Simulation summary

## Pt$_3$Ag$_2$Cu (space group P$\bar{3}$m1), uniaxial strain ε = +1% along [11$\bar{2}$0]
PBEsol results
volume: 14.9 A^3/atom

## LaPdIn$_2$ (space group Fm$\bar{3}$m)
PET-OMAD-S (machine-learned potential) results
volume: 22.7 A^3/atom
experiment: LaPdIn2 (Cmcm): volume = 23.24 Å³/atom (diffraction)

## Rb2KAu3Bi2 (space group R-3m), at 1 GPa
MACE-MPA-0 (machine-learned potential) results
volume: 33.1 A^3/atom

## Nb3TaVN5 (space group Cm), -2% biaxial strain in the (001) plane
PBEsol results
volume: 10.0 A^3/atom